First-principles data

MoSeTe (P21/m, monoclinic), sheet, 1L by PBE+D3(BJ) → cleavage energy 0.3 J/m^2
MoMn2B4 (Immm, orthorhombic) by r2SCAN meta-GGA → current spin polarization -18 %, minimum plasma frequency over all directions 4.17 eV, ħω_p (largest principal component) 4.76 eV, electron mean free path–resistivity product λρ_0 11.6 10⁻¹⁶ Ω m², resistivity × electron MFP, best axis 10.2 10⁻¹⁶ Ω m², ρλ along the worst axis 14.1 10⁻¹⁶ Ω m²
CsNaFe2O4 (R-3, rhombohedral) by r2SCAN+U → density ρ 4.05 g/cm³, energy relative to the most stable decomposition products 84 meV per atom
Bi(TeO3)F (P21, monoclinic) by r2SCAN+D4 → magnetic moment 0.0 μB/atom
TiSnS4 (I-4, tetragonal) by DFT (PBEsol) → E_form -0.7 eV/atom
delta′-LiAl3 by DFT (PBEsol) → room-temperature resistivity 5 μΩ cm
wurtzite cadmium(II) sulfide (P63mc, hexagonal), under an applied pressure of 4 GPa by HSE06@PBE → computed band gap 2.3 eV; vs experiment: CdS (P63mc) at ambient pressure: band gap 2.58 eV (at 1.3 K)
1T-zirconium(IV) selenide (P-3m1, trigonal) by r2SCAN with independent particles and r2SCAN's gap → IPA optical dielectric constant 10.78, polarization-dependent absorption edge shift 0.14 eV
L12 HfIr3 by PET-MAD-S 1.6 (machine-learned potential) (remark: without LO-TO splitting) → ω_max(Γ) 177 cm^-1
iron monosilicide (FeSi) (P21/c, monoclinic) by r2SCAN meta-GGA → max. atomic moment 1.49 μ_B, saturation magnetization 0.00 T, absolute DOS spin polarization at E_F 0.0 %, FM stabilisation energy against the most favourable competing order -26 meV per magnetic atom; vs experiment: FeSi (phase not stated): saturation moment per atom 0.1 μB (5 K, disordered alloy, per Fe atom, magnetisation measurements)
CaFe2PtO6 (Pbca, orthorhombic) by r2SCAN meta-GGA → density ρ 6.02 g/cm³, energy relative to the most stable decomposition products 48 meV per atom, E_coh 5.11 eV/atom
Cs4SrCl6 (R-3c), compare: mixture by RPBE against the same mixture → RPBE formation energy with respect to the mixture of competing phases -69 meV per atom
CaGeTe2 (R-3m) by r2SCAN meta-GGA → computed band gap 1.8 eV
WTiC2 (Pmm2, orthorhombic) by r2SCAN meta-GGA → E_form -0.2 eV/atom
SrPbSnF6 (Cmcm, orthorhombic) by r2SCAN+rVV10 → magnetic moment 0.0 μB/atom
Ca(ClO2)2 (C2/m) by r2SCAN+rVV10 → atomic volume 16 Å³ per atom; vs experiment: Ca(ClO2)2 (Ccce): volume 14.84 Å³/atom (293 K, diffraction)